* Mg3MnTe4 [Pmm2]: r2SCAN meta-GGA net magnetization 0.00 Bohr magnetons per atom
* GdSi in contact with InGaP2(001): r²SCAN with HSE06 band edges (remark: this method failed a lab check: a barrier's change between two contacts on one III–V crystal; this method failed a lab check: a barrier's change between two nitrides or other such compounds on Si or Ge; 4f levels left out) Ec − EF at the interface 0.68 eV, EF − Ev at the interface 1.05 eV
* Co7Ni [P-6m2]: MACE-MPA-0 (machine-learned potential) formation energy from the elements 0.00 eV atom⁻¹
* Zr3Si2 in contact with Si(001), with In segregation: r²SCAN with HSE06 band edges (remark: this method failed its lab check) Ec − EF at the interface 0.23 eV, EF − Ev at the interface 0.89 eV
* Cu2Al2SeS3 [C2], H_i defect, growth conditions giving the lowest defect formation energy: r²SCAN with HSE06 band edges (remark: further charges may be stable) formation energy (EF = Eg/2) 1.80 eV
* ZnIn2Se2S2 [C2]: r²SCAN+rVV10 and r²SCAN largest thickness-shear coupling k² 2.8 %, highest e31,f under substrate clamping 0.30 C/m², max. energy harvesting FoM 1.0 GPa
* orthorhombic CaPtO3(010)/hexagonal WS2(0001) heterostructure: r²SCAN+rVV10 with HSE06 band edges band offset VBM(CaPtO3) − VBM(WS2) 0.130 eV, band offset CBM(CaPtO3) − CBM(WS2) 1.73 eV
* Ba2Au6InGa [C2/m]: r2SCAN meta-GGA number of 5p electrons per indium atom in filled states 2.7, centroid of the occupied In 5p PDOS (EF = 0) -3.02 eV, number of 4s electrons per gallium atom in filled states 1.4, centroid of the occupied Ga 4s PDOS (EF = 0) -7.06 eV, number of 4p electrons per gallium atom in filled states 2.7, centroid of the occupied Ga 4p PDOS (EF = 0) -3.39 eV
* Ta2PdS6 [C2/m]: PBEsol+SOC superconducting critical temperature Tc at μ* = 0.10 0.00 K, superconducting critical temperature Tc at μ* = 0.16 0.00 K
* C7H5Cl6OSb [P21/m]: r²SCAN+rVV10 E above hull 183 meV atom⁻¹, cohesive energy of the solid 4.36 eV atom⁻¹, density 2.26 g/cm3, ΔEf with SOC -0.404 eV atom⁻¹
* ScHfAu4Si2 [Amm2]: SevenNet-0 (machine-learned potential) (remark: doubtful: it relaxed to a cell whose proportions differ from the given one's by over 8%) formation energy from the elements -0.52 eV atom⁻¹
* Ti8NiAg3 [P4/mmm]: r2SCAN meta-GGA Bader volume averaged over Ni sites 17.6 Å3, Bader volume averaged over Ag sites 22.0 Å3
* Zr5Ti7O24 [Pc], interstitial Ti: r²SCAN with HSE06 band edges emission bandwidth at 300 K for hole capture by a center of charge +3 0.64 eV
* Mo3O4(PO4)3 [P-1]: r²SCAN+U distance between the nearest phosphorus and oxygen atoms 1.50 Å, distance between the nearest molybdenum and oxygen atoms 1.66 Å
* (201) Ca2HfS4 surface [Cmmm], outermost layer S, subsurface Ca2HfS2: r2SCAN meta-GGA mean of the two principal surface stresses (tension positive) 0.5 N/m
* La3Si2O8Cl [C2/c]: r2SCAN meta-GGA second-order elastic constant C44 46.8 GPa, second-order elastic constant C55 47.1 GPa, second-order elastic constant C66 43.8 GPa, second-order elastic constant C15 -20.7 GPa, second-order elastic constant C25 -5.6 GPa, second-order elastic constant C35 -7.7 GPa
* SrPtSi2 [R-3m]: PET-OMat-S (machine-learned potential) (remark: without LO-TO splitting) highest Γ-point phonon frequency 302 1/cm
* CaCr(PO4)2 [C2/m]: r²SCAN+U (remark: has imaginary modes; without LO-TO splitting) highest Γ-point phonon frequency 1180 1/cm
* hexagonal Hf(10-10)/orthorhombic CdP2(100) interface, lattice match 2: r²SCAN+rVV10 with HSE06 band edges (remark: this method failed a lab check: a barrier's change between two metals on one substrate) Ec − EF at the interface 0.767 eV, EF − Ev at the interface 1.35 eV
* Y2Rh4GaB3C2 [Amm2]: DFT (PBEsol) (remark: doubtful: the cell and its end members may not have kept one structure) alloy formation enthalpy from the I4/mmm parent compounds YRh2B2C and YRh2Ga2C 62.26 meV atom⁻¹
* InAs [P42/mnm], (001) surface, 4.3 Å film: DFT (PBEsol) surface electron affinity χ 3.72 eV; vs experiment: InAs (F-43m): surface electron affinity = 4.9 eV (300 K)
* Ga4SbAs3 [P-43m], C_As defect, growth conditions giving the lowest defect formation energy: r²SCAN+rVV10 with HSE06 band edges E_form at the VBM (q = 0) 2.06 eV, E_form at the VBM (q = -1) 2.09 eV
* Heusler TiCo2Al, Si_Al defect, 1 out of 8: r2SCAN meta-GGA density of electronic states g(E) within roughly 0.4 eV on either side of the Fermi level 0.331 states/eV per atom, spin polarisation in the vicinity of the Fermi level 88.41 %, total spin magnetic moment of the cell 9 Bohr magnetons, max. atomic spin moment ms 0.878 Bohr magnetons
* amorphous Hf23.6Al13.2O55.6N7.6: r²SCAN+rVV10 (remark: a learned potential made the glass) density 7.758 g/cm3, Young's modulus of elasticity 157.372 GPa, average coordination number of the cations 5.653, mean bond length ⟨d⟩ 2.032 Å, formation energy E_f -3.289 eV atom⁻¹
* HfZrS [P3m1]: r2SCAN meta-GGA Re εr at 633 nm wavelength 4.8, imaginary dielectric function ε2(633 nm) 17
* Hf6AgAs2 [P-62m]: r2SCAN meta-GGA ⟨ε2^inter⟩ (800–2500 nm) 25
* GdIr2 [Fd-3m]: rev-vdW-DF2 V/N 18.1 Å3/atom; vs experiment: volume = 17.93 Å³/atom (diffraction)
* Ni4As3Se5 [R3]: r2SCAN meta-GGA modulus of rigidity (G) 54.2 GPa, Young's modulus of elasticity 135 GPa, ν 0.25, density 6.96 g/cm3, inverse volume compressibility 89.8 GPa, universal anisotropy factor AU 0.04
* MgRuB4 [Pbam]: r2SCAN meta-GGA 400–700 nm absorption cross section per volume of a sphere in water in the small-particle limit 14 μm²/μm³, 700–1350 nm absorption cross section per volume of a sphere in water in the small-particle limit 5.3 μm²/μm³
* cobalt pyroborate (Co2B2O5) [P-1], (10-1) face, outermost layer O, subsurface Co, from the bulk band edges: r²SCAN+U surface electron affinity χ 2.72 eV
* NdYb3S6 [P21/m], calculated at 600 K: r²SCAN+rVV10 (remark: metallic, and in good metals electrons carry most of the heat; the lattice part leaves out scattering by electrons, so may be too high) lattice thermal conductivity along the a axis 1.6 W/(m K), LTC along the b-axis 2.3 W/(m K), c-axis lattice thermal conductivity 1.2 W/(m K)
* HgCd2Te2Se [Cmc21], F on Se's site: r²SCAN+rVV10 with HSE06 band edges charge-state transition level (+/−) referenced to the VBM 0.83 eV, charge-state transition level (+/−) under the CBM 0.18 eV